{"formula": "GaGeTe", "sg": "R-3m", "xc": "HSE06", "calculated band gap [eV]": 0.96}
{"formula": "La2O2Te", "sg": "#139", "xc": "r2SCAN+rVV10", "volume [Å³ per atom]": 22.1, "lab value": "volume 22.13 Å³/atom (diffraction)"}